First-principles data

| Compound | Space group | System | Functional | Volume [Å^3/atom] | measured |
|---|---|---|---|---|---|
| LuPdCuSn | F-43m | - | DFT-PBEsol | 17.5 | - |
| NiZnGe | P4/nmm, No. 129 | - | DFT-r2SCAN | 14.1 | - |
| Cu5Au5Sn2 | P21, No. 4 | 2 + 2 superlattice | DFT-r2SCAN | 16.0 | - |
| Al5Si | Cmmm, No. 65 | - | DFT-r2SCAN | 15.5 | - |
| Ni2Rh3Pt3 | Pmmm, No. 47 | - | DFT-r2SCAN | 13.7 | - |
| HfZrSe2Te2 | P-3m1 | - | r2SCAN+D3(BJ) | 28.1 | - |
| CsBaSb | P4/nmm | - | PET-OMat-S+D3(BJ) (machine-learned potential) | 51.2 | - |
| Al3N2As | P3m1, No. 156 | - | BEEF-vdW | 14.0 | - |
| SrZnOSe | P212121, No. 19 | - | DFT-r2SCAN | 20.3 | - |
| ScV2Pd9 | P4/mmm, No. 123 | - | DFT-r2SCAN | 14.9 | - |
| LiBiOSe | P4/nmm, No. 129 | - | AM05+SOC | 17.6 | - |
| Fe2Co5Si | Pbam, No. 55 | - | DFT-r2SCAN | 11.0 | - |
| W2Rh9Pt | P4/mmm, No. 123 | - | DFT-r2SCAN | 14.1 | - |
| Tl2Mn2InSe6 | C2/m | - | r2SCAN+rVV10 | 25.3 | - |
| LaCoAs | I41md, No. 109 | - | SevenNet-l3i5 (machine-learned potential) | 20.7 | - |
| CaNi4Sn12 | Im-3 | - | DFT-r2SCAN | 22.8 | - |
| ZnSnSiO5 | Pnma | - | r2SCAN+rVV10 | 12.3 | - |
| pyrochlore Tb2Hf2O7 | - | - | DFT-r2SCAN | 13.1 | - |
| VZnGa | P63/mmc, No. 194 | at 1.5 GPa | OFR2 | 13.7 | - |
| Sr2Au3As | Imm2, No. 44 | - | r2SCAN+rVV10 | 24.6 | - |
| HgCd3S4 | P-43m, No. 215 | - | r2SCAN+rVV10 | 25.1 | - |
| NiGa2Sb3 | P3m1 | - | r2SCAN+rVV10 | 24.3 | - |
| Ti2RuO5 | P21/c | - | r2SCAN+U | 10.6 | - |
| ScPdAl3 | Pnma, No. 62 | - | DFT-r2SCAN | 17.6 | - |
| platinum | - | - | LAK | 16.1 | volume 15.08 Å³/atom (diffraction) |
| HgTaPd | P4/nmm, No. 129 | - | DFT-r2SCAN | 18.4 | - |
| UCoGa | P-62m, No. 189 | - | DFT-r2SCAN | 16.6 | - |
| Ba6W2ON6 | R-3 | - | DFT-r2SCAN | 22.4 | - |
| gold | - | -3% biaxial strain in the (111) plane | EAM (force field) | 16.6 | unstrained Au (Fm-3m): volume 16.88 Å³/atom (293 K, diffraction) |
| MnFeCoGa | Pmmm | - | DFT-r2SCAN | 12.4 | - |
| LiAlSn3 | P-4m2, No. 115 | - | r2SCAN+rVV10 | 27.2 | - |
| MnPd2Te6 | C2/m, No. 12 | - | r2SCAN+rVV10 | 26.7 | - |